Computed values

tetragonal CdZn$_{2}$SeTe$_{2}$ (I$\bar{4}$m2) by DFT (PBEsol) (remark: doubtful) → mean electronic relative permittivity 9.082, mean lattice thermal conductivity at 300 K 4.712 W/(m K), lattice thermal conductivity across the c axis at 300 K 5.242 W/(m K), mean lattice thermal conductivity at 300 K with a single isotope of each element 4.813 W/(m K), long-wavelength refractive index (mean over directions) 3.014
zinc-blende CdS (F-43m) by AM05 → Poisson's ratio (Hill average) 0.355, longitudinal speed of sound in a polycrystal 4.181 km/s, transverse speed of sound in a polycrystal 1.983 km/s, elastic Debye temperature 226.9 K; vs observed: CdS (P63mc): Poisson's ratio 0.38, longitudinal speed of sound 4.5 km/s (300 K), transverse speed of sound 1.79 km/s; CdS (wurtzite, P63mc): Debye temperature 215 K (calorimetric, low-temperature limit)
chalcopyrite AgGaTe$_{2}$ by PET-OMAD-S (machine-learned potential) → elastic constant C44 23.33 GPa, Poisson's ratio (Hill average) 0.332, longitudinal speed of sound in a polycrystal 3.397 km/s, transverse speed of sound in a polycrystal 1.702 km/s, elastic Debye temperature 182.9 K; vs observed: longitudinal speed of sound 2.99 km/s, Debye temperature 212 K (chalcopyrite)
monoclinic RbBiO$_{2}$ (C2/c) by r2SCAN meta-GGA → calculated least direct gap 2.43 eV
Ag3Cu3Sn2 (Pm) by DFT (PBEsol) → lattice constant a 4.843 Å, lattice constant b 4.448 Å, lattice constant c 5.984 Å, β of the conventional cell 91.23 °
cubic LiNi$_{3}$C (Pm$\bar{3}$m) by DFT (PBE) → density 6.12 g/cm³, cohesive energy 4.81 eV/atom, states at Fermi level 1.00 per eV per atom
cubic BePd (Pm$\bar{3}$m), using the BeNi cell parameters by MS2 → density of states within about 0.2 eV of the Fermi level 0.240 states/eV per atom, mean Fermi velocity 7.526 10⁵ m/s
KSn3SbTe5 (R3m) by r2SCAN, of the electrons alone → birefringence 2.278, refractive index 5.054
orthorhombic UWC$_{2}$ (Pnma) by r2SCAN meta-GGA → density 14.60 g/cm³, energy above competing phases -167 meV/atom, cohesive energy 7.54 eV/atom, states at Fermi level 0.60 per eV per atom
tetragonal Zr$_{2}$SiAsTe$_{2}$ (P$\bar{4}$m2) by r2SCAN+rVV10 → density 6.42 g/cm³, energy above competing phases 14 meV/atom, cohesive energy 5.12 eV/atom, states at Fermi level 0.23 per eV per atom
VTe$_{2}$, free-standing 2D crystal, bilayer, 0° twist, Te atop Te by rev-vdW-DF2 → largest spin moment on one atom 0.970 μB
trigonal AlIrAgCu (P3m1) by DFT (PBEsol) → phonon-limited resistivity at 300 K 11.0 μΩ cm
alpha-GeTe (R3m), under biaxial strain of -1% in the (0001) plane by DFT (PBEsol) → transverse speed of sound in a polycrystal 2.331 km/s, elastic Debye temperature 258.8 K; vs observed: unstrained GeTe (R3m): transverse speed of sound 1.74 km/s (polycrystal, 300 K, resonant ultrasound); unstrained GeTe (trigonal, distorted NaCl, R3m): Debye temperature 205 K (calorimetric, three-dimensional Debye fit, 50 K to room temperature)
rhombohedral MgPb$_{5}$ (R$\bar{3}$) by r2SCAN meta-GGA → net magnetic moment 0.00 μB/atom
CuAlS2, doped with 10^18.5 cm⁻³ Li, grown at 650 °C with anion share 1 and copper share 0.75 by VASP (PBEsol with hybrid band edges) → supersaturation -0.835 eV
orthorhombic Li$_{2}$OsNbO$_{6}$ (Pnn2) by r2SCAN meta-GGA → volume 10.8 Å³/atom
monoclinic AlBO$_{3}$ (C2/c) by r2SCAN meta-GGA → volume 7.5 Å³/atom; vs observed: AlBO3 (R-3c): volume 7.91 Å³/atom (diffraction)
Y2Au5In3 (R-3m) by r2SCAN meta-GGA → net magnetic moment 0.00 μB/atom
tetragonal Mg$_{3}$MoN$_{4}$ (I$\bar{4}$2m) by at 0 K, r2SCAN → largest clamped Pockels coefficient r 0.95 pm/V, largest clamped n³r 10.4 pm/V, clamped n³r over the permittivity along the field in the best direction 1.07 pm/V
monoclinic AgBi$_{2}$Se$_{3}$Cl (P2$_{1}$/m) by r2SCAN+rVV10 → bulk modulus 50 GPa
monoclinic Sr$_{2}$Mg$_{3}$H$_{10}$ (C2/m) by r2SCAN meta-GGA → net magnetic moment 0.00 μB/atom
TiZnAl (Cmmm) by r2SCAN meta-GGA → volume 15.3 Å³/atom
K2ZrS2F2 (C2/m) by HSE06 hybrid DFT → calculated least direct gap 2.71 eV
orthorhombic NO (Cmcm) by r2SCAN+D4 → volume 16.3 Å³/atom
Be(OH)2 (P212121) by r2SCAN+D3 → volume 7.2 Å³/atom; vs observed: volume 7.36 Å³/atom (50 K, diffraction)
tetragonal KReO$_{4}$ (I4$_{1}$/a) by r2SCAN meta-GGA → electronic permittivity by r2SCAN 2.64
orthorhombic LiGe$_{2}$N$_{3}$ (Cmc2$_{1}$), gap: HSE06, wavelength: 589, thickness: 500 by r2SCAN with independent particles and HSE06's gap, where absorption reaches 1 per μm (remark: 0.70 eV above the gap) → photon energy at which absorption reaches 1 per μm 2.77 eV
rhombohedral MnNiRh$_{3}$Ga$_{3}$ (R$\bar{3}$m) by DFT (PBE) → volume 13.6 Å³/atom
orthorhombic ThIr$_{2}$B$_{2}$ (Fddd) by DFT (PBEsol) → net magnetic moment 0.00 μB/atom
hexagonal NdNiSb (P6$_{3}$/mmc) by r2SCAN+rVV10 → density 8.03 g/cm³, energy above competing phases 35 meV/atom, states at Fermi level 0.44 per eV per atom
TbNi2Ga (Pmma) by DFT (PBE) → shear modulus 47.3 GPa, Young's modulus 122 GPa
hexagonal SrAu$_{2}$ (P6/mmm), wavelength: 633, thickness: 10 by PBEsol, for the best-conducting or the mean polarisation → energy of the lowest plasmon for the best-conducting or the mean polarisation 2.62 eV